Computed values

r2SCAN, at 300 K with vibrations predicts that Ga2Ti2O7 (P-1) has a r2SCAN volume at 300 K including vibrational effects of 10.27 Å^3/atom.
r2SCAN, at 300 K with vibrations predicts that SrBaF4 (I41/amd) has a r2SCAN volume at 300 K including vibrational effects of 18.31 Å^3/atom.
r2SCAN+rVV10, at 300 K with vibrations gives stannite CdCu2SiTe4 a r2SCAN volume at 300 K including vibrational effects of 27.81 Å^3/atom.
r2SCAN+rVV10, at 300 K with vibrations gives Bi3Sc4 (I-43d) a r2SCAN volume at 300 K including vibrational effects of 25.29 Å^3/atom.
r2SCAN+rVV10, at 300 K with vibrations predicts that lithium phosphide (Pm-3n) has a r2SCAN volume at 300 K including vibrational effects of 13.82 Å^3/atom. Experiment gives Li3P (P63/mmc) a volume of 14.63 Å³/atom (167 K, diffraction).
r2SCAN, at 300 K with vibrations predicts that RhBO3 (P6322) has a r2SCAN volume at 300 K including vibrational effects of 9.24 Å^3/atom.
r2SCAN, at 300 K with vibrations predicts that CaB2C16 (Cmmm) has a r2SCAN volume at 300 K including vibrational effects of 11.77 Å^3/atom.
r2SCAN, at 300 K with vibrations predicts that IrMg3O6 (R-3) has a r2SCAN volume at 300 K including vibrational effects of 10.97 Å^3/atom.